Computed values

r2SCAN with HSE06 band edges predicts that a silver vacancy defect (VAg) in silver selenite (Ag2SeO3) (space group No. 14) (4e site (0.22, 0.75, 0.1), in equilibrium with the decomposition products of the host) (remark: further charges may be stable) has a defect formation energy at the valence band maximum (q = 0) of 1.02 eV and a defect formation energy at the valence band maximum (q = -1) of 1.86 eV.
DFT-r2SCAN gives Y2Ag3Au2 (space group Cmmm) an Y 4d PDOS at EF (states/eV/Y atom) of 0.68, an Ag 4d PDOS at EF (states/eV/Ag atom) of 0.041 and an Au 5d PDOS at EF (states/eV/Au atom) of 0.049.
r2SCANh predicts that cubic perovskite calcium titanium oxide has a calculated direct band gap of 3.66 eV, a D_calc of 3.98 g/cm³ and an energy above the lowest-energy combination of other phases of 63 meV atom⁻¹. Measurements on CaTiO3 (orthorhombic perovskite, Pnma) find a smallest direct gap of 3.5 eV (Gamma-Gamma, approximate) and a density of 4.03 g/cm³ (from X-ray cell).
DFT (LDA) predicts that CaCN2 (space group R-3m) has a volume of 13.7 Å³/atom. As measured, CaCN2 (R-3m) has a volume of 14.54 Å³/atom (diffraction).
DFT-r2SCAN gives Eu3Rh (space group No. 62) a Js of 2.08 T and an electron spin polarisation at εF of 36 %.
HLE16 predicts that Cu2CdSnSeS3 (space group No. 1) has a directional harmonic mean hole mass ⟨1/mh*⟩⁻¹ of 0.526 m_e.
DFT-HSE06 gives SrCa3Mn2O8 (space group No. 99) a calculated direct band gap of 2.48 eV.
DFT-r2SCAN gives ZrPd3Au4 (space group No. 71) a nearest-neighbour bond length d(Zr–Pd) of 2.80 angstrom, a nearest-neighbour bond length d(Pd–Au) of 2.83 angstrom and a shortest Au–Au bond length of 2.84 angstrom.